Calculated properties

Task: estimate the r2SCAN+U result for a (100) slab of Ti2NiO5 [Cmcm] (outermost layer Ti2NiO5, subsurface Ti2NiO5, from the bulk band edges).
Answer: surface electron affinity 3.82 eV

Q: What does r2SCAN meta-GGA give for BiRbP4O12 [C2/c]?
A: The electric field gradient (EFG) V_zz at rubidium nuclei is -2.86 ×10²¹ V/m², the asymmetry parameter of the electric field gradient at Rb is 0.74, the absolute value of the nuclear quadrupole coupling constant of rubidium is 9.24 MHz, the Rb NQR frequency ν_NQR (highest line) is 5.03 MHz, the electric field gradient (EFG) V_zz at bismuth nuclei is 5.73 ×10²¹ V/m² and the asymmetry parameter of the electric field gradient at Bi is 0.58.

Q: What does r2SCAN meta-GGA give for Co3Th7 [P63mc]?
A: The electronic DOS at the Fermi energy is 1.11 per eV per atom.

Task: estimate the r2SCAN meta-GGA result for Sr2CaGa4 [Immm].
Answer: plasma frequency 2.73 eV, square root of the mean-square Fermi velocity 3.70 ×10⁵ m/s, λ × ρ_0 26.3 ×10⁻¹⁶ Ω m², min. plasma freq. 1.83 eV, largest principal plasma frequency 3.24 eV and ρ × λ (best axis) 21.0 ×10⁻¹⁶ Ω m²

Q: What does r2SCAN+rVV10 with independent particles and HSE06's gap, where absorption reaches 1 per μm give for MoNb3Na3Te8 [P63/mmc]?
A: The threshold energy hν for an absorption coefficient of 1 per micron is 1.22 eV.

Task: estimate the r2SCAN+U shifted to the HSE06 gap result for V2CoRaNa2O8 [P-3].
Answer: ordinary refractive index at 589 nm 2.03 and refractive index along the c axis at 589 nm 2.06

As measured, MoMgO4 (C2/m) has an optical gap of 4.97 eV (the energy at which the edge's Urbach tails converge, from 100 to 500 K, by optical absorption, on a single crystal).
Q: What does r2SCAN meta-GGA give for MoMgO4 [P-1]?
A: The calculated direct gap E_g^dir is 3.05 eV.

Q: What does rev-vdW-DF2 give for AlCuPt2 [P4/mmm]?
A: The DOS near E_F (about ±0.4 eV) is 0.216 states/eV per atom.

Task: estimate the HSE06 hybrid DFT result for Al on Zn's site in CaZn2Sb2 [P-3m1] (remark: further charges may be stable).
Answer: transition level ε(1+/0) measured from the VBM 0.50 eV and donor ionization energy (1+/0) 0.00 eV

Task: estimate the r2SCAN meta-GGA result for VBaAsO6 [P312].
Answer: distance to the convex hull 83 meV per atom, cohesive energy 5.27 eV per atom and ρ 4.82 g/cm^3

Task: estimate the r2SCAN meta-GGA result for a (211) slab of cubic spinel Cr2CdO4 (remark: may be polar).
Answer: surface energy 1.87 J m-2

Q: What does HSE06 hybrid DFT give for RuCuO4 [Pnc2]?
A: The calculated direct gap E_g^dir is 1.20 eV.

Q: What does r2SCAN meta-GGA give for InPtPdLa [P-6m2]?
A: The lightness (L*) is 69, the CIELAB a* (+ red, − green) is 10, the b* (CIELAB color) is -2 and the chroma C* is 10.

Task: estimate the r2SCAN meta-GGA result for TiNi6Cu [P4/mmm].
Answer: absolute value of the nuclear quadrupole coupling constant of copper 2.38 MHz and Cu NQR frequency ν_NQR (highest line) 1.19 MHz

Task: estimate the HSE06 hybrid DFT result for a random alloy of Ca4Bi1.467Sb0.533O [I4/mmm].
Answer: conduction band edge near k = (0, 0, 0.48) relative to the VBM 1.61 eV

Q: What does r2SCAN meta-GGA give for InCu2Tm2 [P4/mbm]?
A: The vibrational free energy at 50 K is 20 meV per atom, the vibrational free energy at 100 K is 13 meV per atom, the vibrational free energy at 200 K is -14 meV per atom, the vibrational free energy at 298 K is -52 meV per atom, the vibrational free energy at 600 K is -216 meV per atom and the vibrational free energy at 1000 K is -492 meV per atom.